First-principles data

* Si2H2Te (P21/m, no. 11): r2SCAN+rVV10 mass per unit volume 2.97 g/cm^3, E_compound − E_competing phases 36 meV per atom, cohesive energy Ec 3.35 eV atom⁻¹
* Mn2O3 (C2/c): r2SCAN+U energy change from FM to the most stable non-FM ordering 12.8 meV per magnetic atom
* Sn2S2SeTe (P3m1, no. 156), Bi substitutional on Te, (0001) biaxial strain ε∥ = -2% (ordered-cell indexing), 1 of 4 sublattice sites: PBE+D3(BJ) c lattice constant 12.71 Å, average distance from the impurity site to the 3 nearest atoms 2.981 Å, relative variation of the volume per atom 2.693 %
* LiF (Fm-3m), +3% uniaxial strain along [001], other dimensions held: PBEsol energy difference ΔE with respect to the unstrained lattice 1.809 meV per atom, uniaxial stress (tension positive) 3.302 GPa
* MnCrF6 (P-1, no. 2): r2SCAN+U+rVV10 largest local moment 3.35 Bohr magnetons, volume magnetization μ0M 0.00 T, energy change from FM to the most stable non-FM ordering -6 meV per magnetic atom
* Tl5O2 (P-3m1, no. 164): r2SCAN solar absorptivity of a planar surface 58 %, localised surface plasmon Q factor (−ε1/ε2) for 633 nm light 0.00, 633 nm reflectivity 31 %, visible light transmission (VLT) at 10 nm film thickness 38 %
* RbUO3Cl (P21/m, no. 11): r2SCAN E_f -2.93 eV atom⁻¹
* K2BaO2 (I-42d, no. 122): HSE06 theoretical direct band gap 2.75 eV
* freieslebenite AgPbSbS3: r2SCAN theoretical band-gap energy 1.44 eV [expt.: band gap = 1.5 eV (freieslebenite)]
* KBaCo2O6 (Pmc21, no. 26): r2SCAN E_f -1.51 eV atom⁻¹
* Sc2SeN (P4/mmm, no. 123): PBEsol (remark: doubtful: the cell and its end members may not have kept one structure) alloy formation enthalpy from the Fm-3m parent compounds ScSe and ScN 511.1 meV per atom
* LiErTe2 (P3m1): r2SCAN+rVV10 mass per unit volume 5.85 g/cm^3
* CoO2H (R-3m): r2SCAN+U mean atomic volume 7.6 A^3/atom [expt.: CoO2H (P63/mmc): volume = 7.77 Å³/atom (diffraction)]
* Bi2WO6 (Fmm2): r2SCAN mass per unit volume 9.22 g/cm^3, E_compound − E_competing phases 10 meV per atom, cohesive energy Ec 5.12 eV atom⁻¹ [expt.: Bi2WO6 (Pca21): density = 9.5 g/cm³]
* alpha-CaF2: RPBE electron band mass 0.55 mₑ
* RbRa2Ta3O10 (Amm2): r2SCANh theoretical band-gap energy 3.34 eV
* PbThOS2 (P4/nmm, no. 129): r2SCAN+rVV10 mass per unit volume 8.23 g/cm^3, E_compound − E_competing phases 50 meV per atom, cohesive energy Ec 5.96 eV atom⁻¹
* Sc2Zr4O2Se9 (C2/m, no. 12): r2SCAN+rVV10 magnetic moment per atom 0.00 μ_B/atom
* TiNbC (P3m1): PET-OMAD-S (machine-learned potential) (remark: doubtful: the cell is unstable against strain in DFT) G_VRH 71.25 GPa, Young's modulus E in the Hill approximation 186.6 GPa, elastic stiffness coefficient c11 344.3 GPa, elastic stiffness coefficient c12 84.97 GPa, elastic stiffness coefficient c13 83.55 GPa, elastic stiffness coefficient c33 282.9 GPa
* B2 PdBe (Pm-3m): r2SCAN magnetic moment per atom 0.00 μ_B/atom
* Cs2SnI4Br2 (I4/mmm): r2SCAN+rVV10 magnetic moment per atom 0.00 μ_B/atom
* MnCu3Ge (P4/nmm): PBE E_f 0.09 eV atom⁻¹
* Na2MgHg3 (P63/mmc): r2SCAN mass per unit volume 7.53 g/cm^3, E_compound − E_competing phases 60 meV per atom, cohesive energy Ec 1.07 eV atom⁻¹, density of states at the Fermi level 0.29 per eV per atom
* MgGeN2 (P3m1, no. 156), -0.8% (0001) biaxial strain: PET-MAD-S 1.6 (machine-learned potential) mean phonon thermal conductivity κph at a temperature of 300 K 60.16 W m-1 K-1, phonon thermal conductivity κph in the plane normal to c at 300 K 67.58 W m-1 K-1, κph ∥ c at 300 K 45.31 W m-1 K-1, isotopically pure lattice thermal conductivity κ_pure at 300 K, averaged over x, y and z 68.47 W m-1 K-1